Electrons in the conduction band of BiTeO4 (No. 9) was studied in r²SCAN+SOC, where its S at carrier concentration 1e+18 cm⁻³ and T = 900 K equals -724 μV K⁻¹, its S at carrier concentration 1e+19 cm⁻³ and T = 900 K equals -526 μV K⁻¹, its S at carrier concentration 1e+20 cm⁻³ and T = 900 K equals -330 μV K⁻¹ and its S at carrier concentration 1e+21 cm⁻³ and T = 900 K equals -144 μV K⁻¹.
A neutral V(Ni) center in NiPdSi2 (No. 11) (Ni-rich) was studied in DFT (r2SCAN), where its E_form equals 1.79 eV.
Within DFT (r2SCAN), CuInSeS (No. 24) is found to have a shear modulus μ of 25.2 GPa, an E of 67.2 GPa, a ν of 0.33, a mass density of 5.26 g/cm³, a bulk modulus of 67.1 GPa and an AU of 0.99.
Within hybrid DFT (HSE06), a vacancy of La next to interstitial H in hexagonal La2O3 (P-3m1) (remark: the host may rearrange around v_La–H_i(0); the host may rearrange around v_La(0)) is found to have a binding energy (positive = bound) for neutral defects of 5.05 eV.
Within r²SCAN+rVV10, CsSrVS4 (No. 11) is found to have a density of states effective mass for electrons of 2.8 m_e, a conduction-band effective DOS at 300 K of 1.2e+20 cm⁻³, a CB1–CB2 separation of 0.14 eV, an effective mass of holes of 1.4 m_e, a m*_DOS,h of 3.3 m_e and an effective density of states in the valence band at 300 K of 1.5e+20 cm⁻³.
Within DFT (r2SCAN), Cr3Ni12Ga (No. 123) is found to have an enthalpy of formation of -0.05 eV atom⁻¹.
43.6MgO-21.2Al2O3-35.2HfO2 glass (mol%) was studied in r²SCAN+rVV10 (remark: a learned potential made the glass), where its harmonic specific heat at 100 K equals 0.163 J g⁻¹ K⁻¹, its harmonic specific heat at 150 K equals 0.266 J g⁻¹ K⁻¹, its harmonic specific heat at 200 K equals 0.351 J g⁻¹ K⁻¹, its harmonic specific heat at 250 K equals 0.418 J g⁻¹ K⁻¹, its harmonic specific heat at 300 K equals 0.468 J g⁻¹ K⁻¹ and its harmonic specific heat at 400 K equals 0.533 J g⁻¹ K⁻¹.
Within an estimate of Ce³⁺'s light (r²SCAN+U ΔSCF and a learned potential's force constants, scaled to measurement), Y3AlSi5ON10 (No. 3) (site: Y1) is found to have an estimated Ce³⁺ 5d–4f photoluminescence (PL) energy of 2.21 eV.
Within DFT (r2SCAN), La3Rh4Sn2 (No. 12) is found to have a density of electronic states at εF of 0.51 per eV per atom.
Within DFT (r2SCAN), Y0.44Si0.36Al0.14Ti0.06O1.33N0.253 glass (remark: a learned potential made the glass) is found to have a ΔEf of -3.037 eV atom⁻¹.
Within DFT (r2SCAN), HfZr2N3 (No. 164) is found to have an enthalpy of formation of -1.92 eV atom⁻¹.
Lu2InSi2 (Immm) (on the lattice of Lu2AlSi2) was studied in HSEsol+SOC, where its theoretical energy gap equals 0.00 eV.
A (011)-oriented surface of ScFe2Si2 (No. 57) (top layer Sc, then Si, from the bulk band edges) was studied in DFT (r2SCAN), where its E_vac − E_VBM equals 4.20 eV.
NaTeAsO5 (P-1) was studied in DFT (r2SCAN), where its CBM effective mass equals 1.06 m_e.
K2GeP2 (No. 72) was studied in r²SCAN+rVV10, where its mean net atomic charge of K from Bader analysis equals 0.78 e, its mean net atomic charge of Ge from Bader analysis equals 0.67 e and its mean net atomic charge of P from Bader analysis equals -1.12 e.
Within r²SCAN+rVV10, NiFeAl2S5 (No. 8) is found to have a theoretical energy gap of 0.00 eV.
ScPd3Zn2 (Cmmm) was studied in DFT (r2SCAN), where its size of the Zn NMR quadrupolar coupling CQ equals 4.07 MHz and its frequency of the uppermost Zn NQR line equals 1.12 MHz.
BaSr2Ca (Pmmm) was studied in DFT (r2SCAN), where its distance between the nearest strontium and calcium atoms equals 4.08 angstrom and its distance between the nearest barium and strontium atoms equals 4.27 angstrom.
Within DFT (r2SCAN), a (100)-oriented surface of Hg2BeTe3 (No. 36) is found to have an E_vac − E_VBM of 5.22 eV.
Within rVV10, 9R-barium ruthenium trioxide is found to have an enthalpy of formation of -2.03 eV atom⁻¹.
A random substitutional alloy of Cu2CdSiSe0.417S3.583 (No. 31) was studied in DFT (r2SCAN), where its enthalpy of formation equals -0.62 eV atom⁻¹.
amorphous Sb17Ge5Se78 was studied in r²SCAN+rVV10 (remark: a learned potential made the glass; its conductivities tend to be high), where its glass-limit thermal conductivity at 300 K from Cahill's formula equals 0.23 W m-1 K-1, its high-temperature minimum thermal conductivity (Cahill model) equals 0.24 W m-1 K-1, its longitudinal elastic wave speed equals 2.03 km/s and its transverse sound speed cT equals 1.07 km/s.
RhSbP (No. 14) was studied in DFT (r2SCAN), where its elastic stiffness C44 equals 82.4 GPa, its elastic stiffness C55 equals 75.9 GPa, its elastic stiffness C66 equals 104 GPa, its elastic stiffness C15 equals 15.7 GPa, its elastic stiffness C25 equals -18.2 GPa and its elastic stiffness C35 equals -28.0 GPa.
Within rev-vdW-DF2, CrRh4 (I4/m) (+1% uniaxial strain along [100]) is found to have a net spin moment of 0.31 Bohr magnetons per atom.